Simulation summary

Fe$_{4}$PtZr$_{5}$ (P4/mmm, No. 123), alternating spin-up and spin-down (100) planes
functional: r2SCAN meta-GGA
average DOS within approximately ±0.4 eV of the Fermi level: 0.653 states/eV per atom
maximum spin magnetic moment on a single atom: 1.393 Bohr magnetons

In$_{6}$Pd$_{6}$Ca (C2/m, No. 12), neutral Pd vacancy defect (site 2 of 2), simulation box of 26 atoms
functional: vdW-DF3-opt2
average DOS within approximately ±0.4 eV of the Fermi level: 0.487 states/eV per atom

PbInRu (Imma, No. 74)
functional: r2SCAN meta-GGA
average DOS within approximately ±0.4 eV of the Fermi level: 0.663 states/eV per atom

TcSrO$_{3}$ (Imma, No. 74), neutral O vacancy defect (5-fold site), simulation box of 30 atoms
functional: r2SCAN meta-GGA
average DOS within approximately ±0.4 eV of the Fermi level: 0.486 states/eV per atom

Pt$_{3}$RuSr$_{2}$Ge$_{4}$ (P$\bar{4}$m2, No. 115)
functional: r2SCAN meta-GGA
average DOS within approximately ±0.4 eV of the Fermi level: 0.399 states/eV per atom

InZr$_{6}$C (R$\bar{3}$, No. 148), B incorporated on the C sublattice, substitution level 1/4
functional: vdW-DF2
remark: doubtful: the average over energy may be far from the value at the Fermi level itself, and can even change the other way
average DOS within approximately ±0.4 eV of the Fermi level: 1.027 states/eV per atom

CrRaS$_{2}$ (P4/nmm, No. 129), in the ferromagnetic phase
functional: DFT-LDA
average DOS within approximately ±0.4 eV of the Fermi level: 0.279 states/eV per atom
spin polarisation in the vicinity of the Fermi level: 60.44 %
maximum spin magnetic moment on a single atom: 3.472 Bohr magnetons

CaNi3O4 (Pm-3n)
functional: GGA-PBEsol
average DOS within approximately ±0.4 eV of the Fermi level: 0.385 states/eV per atom

ordered Ta$_{1.5}$Nb$_{0.5}$VC$_{3}$ (P3m1, No. 156), Mn incorporated on the vanadium sublattice (site 2 of 2), substitution level 1/8
functional: GGA-PBEsol
remark: doubtful: the cells may differ in a second way, such as a distortion that only some of them made, so their differences needn't come from the stated change
average DOS within approximately ±0.4 eV of the Fermi level: 0.408 states/eV per atom

ordered Mg$_{0.25}$Cd$_{0.75}$HfBi (Amm2, No. 38)
functional: r2SCAN-L
average DOS within approximately ±0.4 eV of the Fermi level: 0.448 states/eV per atom

La3P2Se (C2/m)
functional: r2SCAN meta-GGA
average DOS within approximately ±0.4 eV of the Fermi level: 0.330 states/eV per atom
maximum zone-centre vibrational frequency of the computational cell: 265.9 cm⁻¹

ordered Nb$_{2}$WSi$_{1.5}$Ge$_{0.5}$ (Immm, No. 71)
functional: SOGGA
average DOS within approximately ±0.4 eV of the Fermi level: 0.605 states/eV per atom

BaP (P$\bar{6}$2m, No. 189), cell parameters taken from CaP
functional: GGA-PBEsol
average DOS within approximately ±0.4 eV of the Fermi level: 0.423 states/eV per atom

SnRh$_{5}$ (Cmmm, No. 65)
functional: r2SCAN meta-GGA
average DOS within approximately ±0.4 eV of the Fermi level: 1.136 states/eV per atom

Zr2Ta2WC5 (C2/m)
functional: r2SCAN+rVV10+SOC
average DOS within approximately ±0.4 eV of the Fermi level: 0.266 states/eV per atom

Ti6SnPb (Pm-3), 1 + 1 superlattice
functional: GGA-PBEsol
average DOS within approximately ±0.4 eV of the Fermi level: 1.489 states/eV per atom
maximum zone-centre vibrational frequency of the computational cell: 311.4 cm⁻¹

Al$_{2}$Co$_{2}$RhRuTi$_{2}$ (P$\bar{4}$m2, No. 115)
functional: GGA-PBEsol
average DOS within approximately ±0.4 eV of the Fermi level: 0.551 states/eV per atom
maximum spin magnetic moment on a single atom: 0.000 Bohr magnetons

Pd$_{4}$ScLa$_{2}$Si$_{3}$ (P$\bar{4}$m2, No. 115), neutral Pd vacancy defect (site 3 of 3), simulation box of 30 atoms
functional: HSE06 hybrid DFT
average DOS within approximately ±0.4 eV of the Fermi level: 0.510 states/eV per atom

WPt2Cu (Cmmm)
functional: HISS
average DOS within approximately ±0.4 eV of the Fermi level: 0.308 states/eV per atom

L12-ordered Pt$_{3}$Cr
functional: HISS
average DOS within approximately ±0.4 eV of the Fermi level: 0.835 states/eV per atom
spin polarisation in the vicinity of the Fermi level: 43.96 %
maximum spin magnetic moment on a single atom: 3.654 Bohr magnetons
experiment: ordered moment 2.88 μB (for Cr, polarized neutron diffraction)

Au5Sn (R32)
functional: r2SCAN meta-GGA
average DOS within approximately ±0.4 eV of the Fermi level: 0.274 states/eV per atom

SnNb$_{6}$S$_{8}$ (P$\bar{3}$, No. 147)
functional: HISS
average DOS within approximately ±0.4 eV of the Fermi level: 0.166 states/eV per atom

Y$_{3}$GeTe$_{2}$ (C2/m, No. 12)
functional: AM05
average DOS within approximately ±0.4 eV of the Fermi level: 0.344 states/eV per atom

InAg$_{2}$Zr (P4mm, No. 99), neutral antisite In on the Zr sublattice, simulation box of 32 atoms
functional: HSE06 hybrid DFT
average DOS within approximately ±0.4 eV of the Fermi level: 0.402 states/eV per atom

Zn$_{2}$Ag$_{5}$Mg (I4/mcm, No. 140), neutral antisite Zn on the Mg sublattice, simulation box of 32 atoms
functional: r2SCAN meta-GGA
average DOS within approximately ±0.4 eV of the Fermi level: 0.259 states/eV per atom

Sn$_{2}$TaBa$_{3}$O$_{9}$ (P4/mmm, No. 123), neutral native Ba interstitial, simulation box of 30 atoms
functional: r2SCAN meta-GGA
average DOS within approximately ±0.4 eV of the Fermi level: 0.206 states/eV per atom

ZrTiGeSi3 (C2221), neutral Zr-on-Si antisite (14-fold site), 36-atom cell
functional: HSEsol
average DOS within approximately ±0.4 eV of the Fermi level: 0.325 states/eV per atom

Hf$_{2}$Ge (I4/mcm, No. 140)
functional: DFT-LDA
average DOS within approximately ±0.4 eV of the Fermi level: 0.442 states/eV per atom

Cr$_{4}$Mo$_{5}$ (I4/mmm, No. 139), W incorporated on the Mo sublattice (14-fold site), W doping level: 10%
functional: r2SCAN+rVV10
average DOS within approximately ±0.4 eV of the Fermi level: 0.677 states/eV per atom

Zn$_{3}$AuPd$_{2}$ (P4/mmm, No. 123), neutral antisite Au on the Pd sublattice, simulation box of 24 atoms
functional: r2SCAN+SOC
average DOS within approximately ±0.4 eV of the Fermi level: 0.299 states/eV per atom

Ba2PtCu (R3m)
functional: r2SCAN+SOC
average DOS within approximately ±0.4 eV of the Fermi level: 0.707 states/eV per atom

Sc3As2Se (P63/mmc)
functional: r2SCAN meta-GGA
average DOS within approximately ±0.4 eV of the Fermi level: 0.315 states/eV per atom